formula & method & cell volume [Å³] \\
\hline
DyAl2 (Fd-3m, 24 atoms per cell, powder XRD) & experiment & 482.3 \\
Nd2Be2SiO7 (P-421m, 24 atoms per cell, diffraction) & experiment & 271.4 \\